DFT results

At the PBEsol level, SrCuSi2 (P21/m) shows a V/N of 18.6 Å3/atom. At the PBEsol+D3(BJ) level, Cu2ZnSnS4 (I-4) shows a V/N of 18.9 Å3/atom. As measured, Cu2ZnSnS4 (I-4) has a volume of 20.02 Å³/atom (293 K, diffraction). According to OFR2, Sr2Pt4AgSb3 (P-4m2) (-1.5% uniaxial strain along [001]) has a V/N of 22.4 Å3/atom. According to PBEsol, CsLiSO4 (F-43m) has a V/N of 16.9 Å3/atom. In the lab, CsLiSO4 (Pnma) shows a volume of 16.19 Å³/atom (diffraction). At the r²SCAN+rVV10 level, CsLiPuCl4 (P21/m) shows a V/N of 26.5 Å3/atom. At the r²SCAN+D3(BJ) level, Sc2H2FBr3 (P3m1) shows a V/N of 16.8 Å3/atom. According to r²SCAN-L, BaTl2Te4 (Cccm) has a V/N of 39.5 Å3/atom. At the r2SCAN level, Hf2W3Re (R-3m) shows a V/N of 17.9 Å3/atom. At the r²SCAN+rVV10 level, LaOTeSe2 (P4/nmm) shows a V/N of 23.6 Å3/atom. According to r2SCAN, MgZn2MnS4 (I-42m) has a V/N of 20.9 Å3/atom. At the HISS level, BaCaAuAg (F-43m) shows a V/N of 30.2 Å3/atom. At the r²SCAN+U level, MgFe4(PO4)4 (Pm) shows a V/N of 11.5 Å3/atom. At the PET-OMAD-S+D3(BJ) (machine-learned potential) level, C18H14N2S4 (P21/c) (-1% biaxial strain in the (100) plane) shows a V/N of 10.4 Å3/atom. As measured, unstrained C18H14N2S4 (P21/c) has a volume of 11.28 Å³/atom (295 K, diffraction). According to PBEsol, monoclinic FeNbO4 (P2/c) (-2% biaxial strain in the (001) plane) has a V/N of 10.6 Å3/atom. Measurements on unstrained FeNbO4 (P2/c) find a volume of 10.82 Å³/atom (diffraction). At the PBEsol level, KUF6 (R-3) shows a V/N of 16.8 Å3/atom. According to rVV10, NiTa2Cl12 (P-1) has a V/N of 23.7 Å3/atom.